First-principles data

| Compound | Symmetry | System | Functional | Remark | Result | observed |
|---|---|---|---|---|---|---|
| wurtzite BP | - | - | DFT-r2SCAN | - | elastic tensor component C11 427 GPa; elastic tensor component C12 56.9 GPa; elastic tensor component C13 20.3 GPa; elastic tensor component C33 478 GPa; elastic tensor component C44 144 GPa | - |
| CoGaMn | I4mm, no. 107 | - | DFT-r2SCAN | - | magnetisation μ_0M 1.52 T; spin polarisation at the Fermi level 100 % | - |
| SnTe₂ | Ibam, no. 72 | - | r2SCAN+rVV10 | - | conduction-band effective mass along b 0.25 m_0; effective mass of electrons along the crystallographic c axis 0.32 m_0; effective electron mass in the a direction 0.39 m_0 | - |
| Mg₃O₆W | R3̄, no. 148 | Mn on the Mg site (Mn_Mg) | r2SCAN with HSE06 band edges | further charges may be stable | emission bandwidth at room temperature for electron capture by a center of charge +2 0.75 eV | - |
| Bi₂MnO₆Ti | Pm, no. 6 | - | r2SCAN+U | - | hole effective mass along a direction 13° from [101] 6.6 m_0; b-axis hole mass m_h,b 9.8 m_0; hole effective mass along a direction 19° from [101̄] 13 m_0 | - |
| SnO2 | Pbca | +1% biaxial strain in the (001) plane | DFT-HSE06 | - | volume 11 Å³ per atom | unstrained SnO2 (P42/mnm): volume = 11.91 Å³/atom (diffraction) |
| Ni3CoSe8 | C2/m | - | r2SCAN+rVV10 | - | L* 81; colour parameter a* 0.00; CIE 1976 b* coordinate 1; chroma (C*_ab) 1 | - |
| Ce₂S₂Te | P3̄m1, no. 164 | - | PET-OMat-S (machine-learned potential) | - | volume 30 Å³ per atom | - |
| K4TcO5 | I4 | - | DFT-r2SCAN | - | Tc atomic magnetic moment μ(Tc) 0.45 μ_B | - |
| Y3Zn3Ga | Imm2 | - | DFT-r2SCAN | - | modulus of rigidity 39.0 GPa; Young's modulus (Y) 98.2 GPa; ν 0.26; density ρ 5.72 g/cm3; bulk modulus (K) 66.2 GPa; universal anisotropy 0.89 | - |
| AgCrSe₄Sn | Imma, no. 74 | 119Sn Mössbauer spectrum | DFT-r2SCAN | - | isomer shift (IS) at the Sn site relative to CaSnO₃ or SnO₂ 1.58 mm/s; electric quadrupole splitting at the tin nucleus 0.25 mm/s; electric field gradient V_zz at Sn -2.97 ×10²¹ V/m²; asymmetry parameter of the electric field gradient at Sn 0.26 | - |
| B₂Ir₅SiZn₂ | P4/mbm, no. 127 | - | DFT-r2SCAN | - | avg. Bader charge (Ir) -0.65 e; avg. Bader charge (Zn) 0.82 e; avg. Bader charge (Si) 1.20 e; avg. Bader charge (B) 0.19 e | - |